Computed values

compound	symmetry	case	theory	remark	result	expt.
Ca4P2Te	I-42d	-	r²SCAN+rVV10	-	nearest neighbours (Ca–P) 2.84 Å; nearest neighbours (Ca–Te) 3.07 Å	-
ZrPdAu4	C2/m	-	r²SCAN	-	mean interband ε2 from 800 to 2500 nm 37	-
BaNi2Si	Pmmn	-	SOGGA	-	lowest optical phonon at the zone centre (negative if imaginary) 52.55 cm⁻¹	-
Hf3C	Immm	-	GGA-PBEsol	-	density of states within about 0.2 eV of the Fermi level 0.821 states/eV per atom; mean Fermi velocity 2.974 10⁵ m/s	-
SrZrPt2Zn2	P-3m1	-	r²SCAN	-	reflectance (450 nm) 48 %; reflectance (550 nm) 57 %; reflectance (633 nm) 59 %; reflectance (650 nm) 58 %	-
Pr3Ni2Ga2	Pbcm	-	r²SCAN	-	resistivity times mean free path along worst axis 57.9 ×10⁻¹⁶ Ω m²	-
YMn6Sn4Ge2	P6/mmm	-	r²SCAN	-	largest spin moment within a sphere 3.49 μB; best other order less best altermagnet -75 meV per magnetic atom	ordered moment = 2.19 μB (hexagonal, Ge on 2c, single crystal, for Mn, 1.5 K, single-crystal neutron diffraction)
ScNbFe2SiP	P4/nmm	double counting: fixed, bands: r2scan, kelvin: 600	r²SCAN+DMFT at 600 K with a fixed double counting, paramagnetic	-	paramagnet's gap by DMFT 0.0 eV; paramagnet's largest lasting local moment along one axis by DMFT 1.23 μB; largest instantaneous local moment along one axis by DMFT 2.04 μB	-
glassy Ta-Bi-Ti-O (cation ratio Ta:Bi:Ti = 55:35:10)	-	-	r²SCAN with HSE06's shift	a learned potential made the glass	calculated Tauc gap 4.144 eV; refractive index at 633 nm 2.226	-
Cu2ZnAl2	Pmmn	(100) surface, 8.1 Å film	TM	doubtful: it includes the strain energy of another functional's geometry	surface energy 1.63 J/m2	-
Li3SmS3	R-3	-	r²SCAN	-	nearest neighbours (Li–S) 2.44 Å; nearest neighbours (Sm–S) 2.79 Å	-
KCu4MgV3O13	P2_1/m	-	r²SCAN+U	-	bulk modulus 98 GPa	-
GaAl2Te3	C2/m	p-type carriers	HSE06 + SOC	-	highest power factor over relaxation time (300 K) 6.9 ×10¹⁰ W/(m K² s); highest power factor over relaxation time (600 K) 15 ×10¹⁰ W/(m K² s); highest power factor over relaxation time (900 K) 25 ×10¹⁰ W/(m K² s)	-
IrV2S6	P-1	-	r²SCAN+rVV10	-	exfoliation energy 21.0 meV/Å²; exfoliation energy 65 meV/atom; exfoliation energy from a better stacking 21.8 meV/Å²	-
Rb2LiSc5Ta2W6O32	P2	-	HSE	-	energy of formation -2.70 eV/atom	-
monoclinic HfO2	-	-	PBE0	-	calculated band gap 6.48 eV	band gap = 5.9 eV
CuAu-type In0.5Ga0.5As	-	-	r²SCAN	-	lattice thermal conductivity along a at 300 K by the Boltzmann equation in r2SCAN 22.16 W/(m K); lattice thermal conductivity along b at 300 K by the Boltzmann equation in r2SCAN 22.16 W/(m K); lattice thermal conductivity along c at 300 K by the Boltzmann equation in r2SCAN 19.32 W/(m K); free path beyond which half of the heat is carried at 300 K by the Boltzmann equation in r2SCAN 233.1 nm; mean lattice thermal conductivity with one isotope of each element at 300 K by the Boltzmann equation in r2SCAN 21.32 W/(m K); share of the heat-carrying phonons' scattering that is by four-phonon collisions at 300 K by the Boltzmann equation in r2SCAN 11.1 %	In0.5Ga0.5As (alloy, F-43m): thermal conductivity = 0.05 W/(cm K) (polycrystal, lattice part, minimum of the alloy series)
Mn2Co4AlSi	R-3m	-	r²SCAN	-	bulk modulus 219 GPa	-
Bi2InS4Cl	C2/m	-	r²SCAN+rVV10	-	net moment 0.00 μB/atom	-
Pd6ZnAl	Cmmm	-	r²SCAN	-	elastic constant (C44) 59.3 GPa; elastic constant (C55) 62.9 GPa; elastic constant (C66) 80.1 GPa	-
Cu3(AsO4)2	P-1	-	r²SCAN	-	percent change of axes for 1 percent of volume (a) 0.18; percent change of axes for 1 percent of volume (b) 0.60; percent change of axes for 1 percent of volume (c) 0.14	-
Ba2AgSi3	Fddd	p-type carriers	HSE06 + SOC	-	Seebeck coefficient at 600 K (doping 1e+18 per cm³) -36 μV/K; Seebeck coefficient at 600 K (doping 1e+19 per cm³) 9 μV/K; Seebeck coefficient at 600 K (doping 1e+20 per cm³) 202 μV/K; Seebeck coefficient at 600 K (doping 1e+21 per cm³) 72 μV/K	-
FeMn2PtNi4	Pmmm	-	r²SCAN	not the ground state	net moment 1.71 μB/atom	-
FeTaNbO6	P4_2nm	-	r²SCAN+U	-	density 6.75 g/cm³	-